KIn(TeO₃)₂ in Pnma
functional: rVV10
a: 13.367 Å
b-axis lattice constant: 5.945 Å
unit-cell parameter c: 8.272 Å
expt.: a = 13.304, b = 5.834, c = 8.251 Å (298 K, diffraction, on the paper's own axes)

Sr₂GdOsO₆ in P2₁/c
functional: r²SCAN
Vzz at the Sr nucleus: -4.57 ×10²¹ V/m²
EFG asymmetry parameter η at the Sr site: 0.34
magnitude of e²qQ/h at the Sr site: 33.7 MHz
highest NQR transition frequency for Sr: 5.56 MHz
Vzz at the Gd nucleus: 2.49 ×10²¹ V/m²

RbEuPS₄ in P2₁/m
functional: HSE
theoretical lowest direct bandgap: 2.16 eV

CrNi₂Rh₅ in I4/mmm
functional: r²SCAN
C11: 363 GPa
C12: 173 GPa
C13: 173 GPa
C33: 329 GPa
C44: 167 GPa
C66: 156 GPa

zinc metasilicate in Pbca
functional: r²SCAN
Zn 3d electron count per atom (filled states): 9.9
VBM-referenced center of mass of the occupied Zn 3d partial DOS: -3.91 eV
Si 3p electron count per atom (filled states): 0.9
VBM-referenced center of mass of the occupied Si 3p partial DOS: -4.61 eV
O 2p electron count per atom (filled states): 5.2
VBM-referenced center of mass of the occupied O 2p partial DOS: -2.88 eV

Gd₃MoO₇ in P2₁2₁2₁
functional: HSE
theoretical lowest direct bandgap: 2.16 eV

K₂GePoO₆ in R3
functional: r²SCAN
energy offset between the first and second valence bands: 0.01 eV

PtSbP in P2₁3
functional: r2SCAN shifted to the HSE06 gap
long-wavelength limit of the optical refractive index n∞: 4.62
ε_inf: 21.4
n(589 nm): 5.66
direct absorption onset at α = 1 μm⁻¹: 1.20 eV
theoretical absorption edge offset above Eg: 0.48 eV
direct absorption onset at α = 10 μm⁻¹: 1.42 eV

MgSc₃Pt₂ in P4/mmm
functional: PET-OMat-S (machine-learned potential)
bulk elastic modulus: 84 GPa

GaAlB2P4 in Pm, -2.4% biaxial strain in the (100) plane
functional: PBE0
lowest zone-center optical phonon frequency (negative if imaginary): 87.65 cm⁻¹

CuSbS in Pnma
functional: r²SCAN
S 3p electron count per atom (filled states): 4.8
mean energy of the filled sulfur 3p states measured from the Fermi level: -4.60 eV

RuZnGe₄ in I4/mcm
functional: r²SCAN
C11: 237 GPa
C12: 47.0 GPa
C13: 54.3 GPa
C33: 276 GPa
C44: 57.0 GPa
C66: 78.5 GPa

Mg₁₆Al₁₂Sb in Cm
functional: r²SCAN
average volume per atom: 20 Å3/atom

wurtzite zinc oxide in P6₃mc, Sn_Zn-Si_Zn
functional: r²SCAN
remark: Si_Zn–Sn_Zn(+4) may not be converged
lowest energy found relative to the nearest-neighbour configuration for defects 4.56 Å apart in charge state +4: -0.30 eV

calcium thiogallate in Cccm, electrons in the conduction band
functional: r2SCAN+SOC
Seebeck coefficient S at T = 600 K and doping concentration 1e+18 cm⁻³: -599 uV/K
Seebeck coefficient S at T = 600 K and doping concentration 1e+19 cm⁻³: -403 uV/K
Seebeck coefficient S at T = 600 K and doping concentration 1e+20 cm⁻³: -219 uV/K
Seebeck coefficient S at T = 600 K and doping concentration 1e+21 cm⁻³: -66 uV/K

CuMnFeO₄ in P4₁22
functional: r2SCAN+U
average Bader volume per Cu atom: 12.4 Å3
average Bader volume per Mn atom: 6.9 Å3
average Bader volume per Fe atom: 7.7 Å3
average Bader volume per O atom: 11.6 Å3

SrCa₂Al₆C₆ in P3̄m1
functional: r²SCAN
ρ: 3.33 g/cm³
energy relative to competing phases: 2 meV per atom
E_coh per atom: 5.19 eV per atom

RaCoO₂Br in Cmcm
functional: r2SCAN+U shifted to the HSE06 gap
long-wavelength limit of the optical refractive index n∞: 1.85
ε_inf: 3.42
n(589 nm): 1.90
birefringence Δn at long wavelengths: 0.240
optical birefringence at 589 nm: 0.279
Abbe no.: 24

AgSe₂ in Pnnm
functional: r²SCAN
ΔEf: -0.1 eV per atom

LaFe2B2 in I4/mmm
functional: r²SCAN
Vzz at the B nucleus: 0.98 ×10²¹ V/m²
EFG asymmetry parameter η at the B site: 0.00
magnitude of e²qQ/h at the B site: 0.960 MHz
highest NQR transition frequency for B: 0.480 MHz

Pbam PbZrO3(011) on P212121 BaGeO3(001)
functional: r2SCAN+rVV10
work of separation: 1.07 J m-2
d_min (film–substrate): 2.01 Å
interfacial dipole: 0.912 eV

Sr2ScTaO6 in Fm-3m
functional: HSE
theoretical lowest direct bandgap: 4.78 eV
theoretical energy gap including spin-orbit interaction: 4.71 eV
theoretical minimum direct band gap with spin-orbit coupling: 4.71 eV

BaCa₂WN₄ in Pmn2₁
functional: r²SCAN
C44: 27.8 GPa
C55: 41.4 GPa
C66: 37.0 GPa

InVO4 in Cmcm, temperature: 300, grain: 20, mass of: In, mass: 24.3
functional: Boltzmann equation in the hybrid HSE06, with In's mass set to 24.3
off-diagonal share of the phonon thermal conductivity at room temperature in an HSE06 BTE calculation with the mass of one atomic species changed: 2.46 %
relative contribution of four-phonon processes to the scattering of heat-carrying modes at room temperature, from the HSE06 Boltzmann transport equation with the atomic mass of one element modified: 7.2 %
phonon mean free path at 50% cumulative lattice thermal conductivity at room temperature (BTE, HSE06, one element's mass changed): 39.4 nm
κL along a at room temperature (HSE06 BTE, one element's mass changed): 18.60 W/mK
HSE06 phonon thermal conductivity in the b direction at room temperature from Boltzmann transport theory with one element's mass artificially altered: 13.36 W/mK
HSE06 phonon thermal conductivity in the c direction at room temperature from the Boltzmann transport equation with the mass of one atomic species changed: 13.16 W/mK

Ba2Pt4Sb3As in P-4m2
functional: r²SCAN
average Bader volume per Ba atom: 24.8 Å3
average Bader volume per Pt atom: 24.5 Å3
average Bader volume per Sb atom: 22.6 Å3
average Bader volume per As atom: 20.1 Å3

AuClF₂ in Pnna
functional: r2SCAN+rVV10
electron effective mass along [001]: 1.7 m0
me*[010]: 3.1 m0
effective electron mass in the a direction: 4.2 m0

Tl₂LaCl₅ in Pnma
functional: a calculation of Ce³⁺'s light (r2SCAN+U ΔSCF and a learned potential's force constants)
width per band of the emission doublet of trivalent cerium at room temperature: 153 meV

P6₃/mmc MoS₂ (0001) grown on P2₁/c TlAsS₂ (001)
functional: r2SCAN+rVV10
work of separation: 0.33 J m-2
d_min (film–substrate): 3.15 Å
interfacial dipole: 0.23 eV

amorphous Hf63La37 oxide
functional: r2SCAN+rVV10
remark: a learned potential made the glass
mass density: 8.14 g/cm³

RaAc₂MnS₅ in I4/mcm
functional: HSE
theoretical lowest direct bandgap: 2.87 eV
theoretical energy gap including spin-orbit interaction: 2.60 eV

ScInS₂ in R3m
functional: r²SCAN
pressure coefficient of the highest-frequency mode: 4.4 cm-1/GPa
γi of the highest-frequency mode: 0.63
modulus of volume elasticity: 44 GPa

Rh₂CoSi in I4/mmm
functional: PET-OMat-S (machine-learned potential)
polycrystalline shear modulus in the Voigt-Reuss-Hill approximation: 63.24 GPa
VRH Young's modulus: 172.1 GPa
second-order elastic constant C11: 232.9 GPa
second-order elastic constant C12: 180.1 GPa
second-order elastic constant C13: 193.9 GPa
second-order elastic constant C33: 258.6 GPa